DFT results

Co1 Ni1 Sc1 Zr1 (F4̄3m) / r2SCAN meta-GGA / Drude plasma energy ħΩ_p: 2.66 eV / v_F,rms: 2.46 ×10⁵ m/s / figure of merit ρ_0λ: 20.3 ×10⁻¹⁶ Ω m²
ScAlO3 (P63/mmc) / MACE-MPA-0 (machine-learned potential) (remark: without LO-TO splitting) / highest Γ-point phonon frequency: 714 cm^-1
Pt5SnGe (P4/mmm) / HSE06 hybrid DFT / calculated E_g: 0.0 eV
Cu2 Mo3 Se4 (P1̄) / r2SCAN meta-GGA / mean atomic volume: 20 Å³ per atom [experimental value: volume 18.30 Å³/atom (173 K, diffraction)]